Computed values

RuScSi [P-62m, hexagonal] by the RPA on the bulk modulus (on r²SCAN's orbitals) => B0 (RPA) 167 GPa
brownmillerite Al₂Ca₂O₅ by the RPA on the bulk modulus (on r²SCAN's orbitals) => B0 (RPA) 157 GPa
InN by the RPA on the bulk modulus (on r²SCAN's orbitals) => B0 (RPA) 141.2 GPa [experiment: bulk modulus = 126 GPa (powder)]